## Zr10Ga3Sb3 (P-62m)
r²SCAN results
calculated energy gap: 0.00 eV

## V2AlC MAX phase (P63/mmc)
r²SCAN results
volume per atom: 11.8 Å3/atom

## MgAl4 (I4/m)
r²SCAN results
volume per atom: 17.1 Å3/atom

## palladium sulfide(101) surface (P4_2/mmc), thickness t = 12.1 Å
TASK results
E_vac − E_CBM: 5.12 eV

## CsPdAu3C6N6 (P312)
PBEsol results
ΔH_f: 0.37 eV atom⁻¹

## ordered Mg0.25Cd0.25Zn0.5O (I-4m2), biaxially strained by +2% in the (001) plane
LDA results
volume per atom: 10.4 Å3/atom

## trigonal ZrTe2(0001)/tetragonal InGaP2(001) [zincblende (100)] stack, coincidence cell 2
r2SCAN+rVV10 results
minimum distance across the interface d_min: 2.96 Å
interface dipole barrier: -0.220 eV

## Ca2Au3Zn4Al (P-4m2)
r²SCAN results
electronic DOS at the Fermi energy: 0.44 per eV per atom

## Bi2Te (P-3m1)
r2SCAN+rVV10 results
elastic shear modulus: 19.7 GPa
modulus of elasticity: 49.9 GPa
Poisson's ratio: 0.26
density: 8.63 g/cc
K: 33.1 GPa
universal anisotropy factor A_U: 2.4

## Ni14GaSi (P4/mmm)
r²SCAN results
density: 8.95 g/cc
energy relative to competing phases: 31 meV/atom
cohesive energy E_c: 4.69 eV atom⁻¹
DOS(E_F): 1.17 per eV per atom

## Sc3Se2S2 (C2/m)
MACE-MPA-0 (machine-learned potential) results
G_H: 42.27 GPa
Young's modulus E in the Hill approximation: 101.6 GPa
Hill-averaged Poisson ratio: 0.201
polycrystalline longitudinal elastic wave velocity v_l: 5.336 km/s
transverse wave speed c_T in a polycrystalline solid: 3.264 km/s
θ_D from elastic constants: 386.8 K

## Bi2SSe2 (Cm)
BEEF-vdW results
calculated energy gap: 0.92 eV

## C13H16O4 (P-1)
r2SCAN+rVV10 results
energy separation between the two highest valence bands: 0.22 eV

## La10Sn3As3 (P-62m)
r²SCAN results
electronic DOS at the Fermi energy: 0.77 per eV per atom

## Ag2V2O7 (Fdd2)
r²SCAN results
Néel temperature: 90 K
MFA critical temperature T_c: 121 K
Weiss constant θ: -83 K
fastest spin-wave speed: 34 km/s
slowest magnon speed: 23 km/s

## trigonal SiO2(10-10)/orthorhombic Gd3GaO6(110) stack
r2SCAN+rVV10 results
minimum distance across the interface d_min: 1.61 Å

## BaLaAuTe3 (Pnma)
r2SCAN+SOC results
band gap E_g including spin-orbit coupling (r2SCAN): 0.99 eV

## PdPtZnAl (F-43m)
r²SCAN results
density of states at the Fermi level with spin-orbit coupling: 0.36 per eV per atom

## CsKTeO3 (P-3m1)
r²SCAN results
electron occupation of the 5p subshell per tellurium atom: 2.1
Te 5p-band center vs. VBM (occupied states): -3.44 eV
electron occupation of the 2p subshell per oxygen atom: 5.1
O 2p-band center vs. VBM (occupied states): -1.53 eV

## Sc6GeS4 (Cmcm)
r²SCAN results
real part of the dielectric constant at a wavelength of 633 nm: -4.7
imaginary permittivity ε″ at 633 nm: 7.7

## La2Lu4CuAg (I4mm)
PET-OMat-S (machine-learned potential) results
compression modulus: 46 GPa

## CsSmO2 (P6_3/mmc), mobile electrons
HSE06 results
thermopower at 300 K for a doping level of 1e+18 cm⁻³: -513 μV K⁻¹
thermopower at 300 K for a doping level of 1e+19 cm⁻³: -317 μV K⁻¹
thermopower at 300 K for a doping level of 1e+20 cm⁻³: -139 μV K⁻¹
thermopower at 300 K for a doping level of 1e+21 cm⁻³: -35 μV K⁻¹

## orthorhombic silver sulfate (Fddd)
r²SCAN results
ΔH_f: -0.99 eV atom⁻¹
experimental value: formation enthalpy = -716 kJ/mol (298.15 K, evaluated thermochemical table)

## HfZn2/3C-SiC(001) stack
r2SCAN with HSE06 band edges results
remark: this method failed its lab check
n-type barrier height: 0.48 eV
p-type barrier height: 1.74 eV